{"formula": "tetragonal Ta2TiC2Si", "sg": "I4mm, No. 107", "case": "neutral Si vacancy defect, 30-site supercell", "xc": "DFT-r2SCAN", "density of states within about 0.4 eV of the Fermi energy [states/eV per atom]": 0.374}
{"formula": "C6H2Cl2Te4", "sg": "P21/c", "xc": "rVV10", "remark": "doubtful", "density of states within about 0.4 eV of the Fermi energy [states/eV per atom]": 0.110}
{"formula": "hexagonal Au5Cu", "sg": "P-62m, No. 189", "case": "neutral Cu vacancy defect, 36-site supercell", "xc": "N12", "density of states within about 0.4 eV of the Fermi energy [states/eV per atom]": 0.319}
{"formula": "BaMgAg", "sg": "Pnma", "case": "Pb substituting for Mg, 1 in 8", "xc": "DFT-HSE06", "density of states within about 0.4 eV of the Fermi energy [states/eV per atom]": 0.541}
{"formula": "Pb8Se5S", "sg": "C2/m", "xc": "DFT-HSE06", "density of states within about 0.4 eV of the Fermi energy [states/eV per atom]": 0.325, "mixing energy relative to Pb4S3 and Pb4Se3 in the R-3m structure [meV per atom]": 0.107}
{"formula": "tetragonal HfZrV2Ge2", "sg": "P4mm, No. 99", "xc": "DFT-r2SCAN", "density of states within about 0.4 eV of the Fermi energy [states/eV per atom]": 0.443, "maximum zone-centre phonon frequency ω_max of the modelled cell [cm-1]": 318.9, "mixing energy relative to HfVGe and ZrVGe in the P4/nmm structure [meV per atom]": 1.004}
{"formula": "orthorhombic ZrIBr2", "sg": "Ama2, No. 40", "xc": "HISS", "remark": "doubtful: the cell's symmetry or starting geometry may have kept it from a lower structure", "density of states within about 0.4 eV of the Fermi energy [states/eV per atom]": 0.093}
{"formula": "bct indium", "case": "substitutional Au impurity, substituted fraction x = 1/32", "xc": "rev-vdW-DF2", "density of states within about 0.4 eV of the Fermi energy [states/eV per atom]": 0.429}
{"formula": "trigonal BaNbP2O8", "sg": "P-3m1, No. 164", "xc": "HISS", "density of states within about 0.4 eV of the Fermi energy [states/eV per atom]": 0.178}
{"formula": "trigonal La3Cu8Zn", "sg": "P3m1, No. 156", "case": "neutral Cu vacancy defect (next to 6 Cu, 5 La and 1 Zn), 36-site supercell", "xc": "DFT-r2SCAN", "density of states within about 0.4 eV of the Fermi energy [states/eV per atom]": 0.543}
{"formula": "rhombohedral Nb4WSe10", "sg": "R3m, No. 160", "xc": "SG4", "density of states within about 0.4 eV of the Fermi energy [states/eV per atom]": 0.596}
{"formula": "V2CrCo", "sg": "P4/mmm", "case": "neutral Co-on-Cr antisite, 32-atom cell", "xc": "r2SCAN+rVV10", "remark": "doubtful", "density of states within about 0.4 eV of the Fermi energy [states/eV per atom]": 0.747, "electron spin polarization in an energy window around E_F [%]": 60.70, "total magnetic moment per cell [Bohr magnetons]": 11.37, "maximum atom-resolved spin moment [Bohr magnetons]": 1.391}
{"formula": "trigonal Mg4Hg2STe5", "sg": "P3m1, No. 156", "xc": "TM", "density of states within about 0.4 eV of the Fermi energy [states/eV per atom]": 0.291}
{"formula": "hexagonal Mn5Ge3", "xc": "TM", "density of states within about 0.4 eV of the Fermi energy [states/eV per atom]": 0.611, "electron spin polarization in an energy window around E_F [%]": -15.80, "maximum atom-resolved spin moment [Bohr magnetons]": 3.090, "expt.": "ordered moment = 2.82 μB (hexagonal D8_8 (Mn5Si3 type), single crystal, for Mn, 2 K, isothermal dc magnetization)"}
{"formula": "tetragonal LaAuIn3", "sg": "I4mm, No. 107", "xc": "DFT (LDA)", "density of states within about 0.4 eV of the Fermi energy [states/eV per atom]": 0.352}
{"formula": "Zr6FeCd5", "sg": "Immm", "case": "at 2 GPa", "xc": "OFR2", "density of states within about 0.4 eV of the Fermi energy [states/eV per atom]": 0.762}
{"formula": "LiSr2Fe2N3", "sg": "C2/c", "xc": "SOGGA", "density of states within about 0.4 eV of the Fermi energy [states/eV per atom]": 0.440, "maximum atom-resolved spin moment [Bohr magnetons]": 1.778}
{"formula": "monoclinic Ag5Cu6Al", "sg": "Cm, No. 8", "xc": "DFT-HSE06", "remark": "doubtful", "density of states within about 0.4 eV of the Fermi energy [states/eV per atom]": 0.213}
{"formula": "Ba2Pt6GaGe", "sg": "R-3m", "xc": "r2SCAN+SOC", "density of states within about 0.4 eV of the Fermi energy [states/eV per atom]": 0.379}
{"formula": "monoclinic Zr3Nb4N7", "sg": "Cm, No. 8", "case": "neutral Nb vacancy defect (site 1 of 4), 42-site supercell", "xc": "DFT-HSE06", "density of states within about 0.4 eV of the Fermi energy [states/eV per atom]": 0.248}
{"formula": "Cr4SnSe8", "sg": "F-43m", "case": "neutral Sn-on-Cr antisite, 26-atom cell", "xc": "DFT-r2SCAN", "density of states within about 0.4 eV of the Fermi energy [states/eV per atom]": 0.149, "electron spin polarization in an energy window around E_F [%]": -6.32, "total magnetic moment per cell [Bohr magnetons]": 20.2, "maximum atom-resolved spin moment [Bohr magnetons]": 3.041}
{"formula": "orthorhombic Ni2B (dinickel boride)", "sg": "Pnma, No. 62", "xc": "DFT-HSE06", "density of states within about 0.4 eV of the Fermi energy [states/eV per atom]": 0.375}
{"formula": "hexagonal Sc3SnO2", "sg": "P63/mmc, No. 194", "case": "same cell size and shape as Sc3SnN2", "xc": "r2SCAN+D3(BJ)", "density of states within about 0.4 eV of the Fermi energy [states/eV per atom]": 0.470}
{"formula": "orthorhombic Nb2V4MoMn", "sg": "Cmmm, No. 65", "xc": "LAK", "density of states within about 0.4 eV of the Fermi energy [states/eV per atom]": 0.991}
{"formula": "FeHfSb2", "sg": "P-3m1", "xc": "PBEsol+SOC", "density of states within about 0.4 eV of the Fermi energy [states/eV per atom]": 0.656}
{"formula": "monoclinic Ti3V2C5", "sg": "C2/m, No. 12", "case": "neutral vanadium vacancy defect, 30-site supercell", "xc": "DFT-r2SCAN", "density of states within about 0.4 eV of the Fermi energy [states/eV per atom]": 0.300}
{"formula": "tetragonal SrNb7O9", "sg": "P4/mmm, No. 123", "case": "neutral Nb vacancy defect (site 2 of 3), 34-site supercell", "xc": "DFT-PBEsol", "density of states within about 0.4 eV of the Fermi energy [states/eV per atom]": 0.246}
{"formula": "RuPdGa2", "sg": "Fm-3m", "case": "neutral Ga-on-Ru antisite, 32-atom cell", "xc": "HSE12s", "density of states within about 0.4 eV of the Fermi energy [states/eV per atom]": 0.340}
{"formula": "tetragonal FeCoNi2", "sg": "P4/mmm, No. 123", "xc": "DFT-PBEsol", "density of states within about 0.4 eV of the Fermi energy [states/eV per atom]": 0.851, "electron spin polarization in an energy window around E_F [%]": -45.75, "maximum atom-resolved spin moment [Bohr magnetons]": 2.691, "magnetocrystalline anisotropy K per atom (K > 0 for an easy axis) [meV per atom]": 0.018, "magneto-crystalline anisotropy energy (MAE) per volume (positive values favour an easy axis) [MJ/m³]": 0.272, "μ_orb of the most magnetic element [Bohr magnetons]": 0.051, "expt.": "Fe0.25Co0.25Ni0.5 (alloy, Fm-3m): magnetic anisotropy constant = 0.0004 MJ/m³ (293 K, K1; composition in %)"}
{"formula": "monoclinic W2Mo", "sg": "C2/m, No. 12", "case": "W-site Ta (next to 6 Mo and 2 W), substituted fraction x = 1/16", "xc": "r2SCAN-L", "density of states within about 0.4 eV of the Fermi energy [states/eV per atom]": 0.473}
{"formula": "trigonal Li2UN2", "sg": "P-3m1, No. 164", "case": "N-site C, substituted fraction x = 1/18", "xc": "DFT-PBEsol", "density of states within about 0.4 eV of the Fermi energy [states/eV per atom]": 0.829, "electron spin polarization in an energy window around E_F [%]": 54.11, "total magnetic moment per cell [Bohr magnetons]": 15.06, "maximum atom-resolved spin moment [Bohr magnetons]": 1.298}
{"formula": "hcp Al", "sg": "P63/mmc", "xc": "MVS", "density of states within about 0.4 eV of the Fermi energy [states/eV per atom]": 0.361}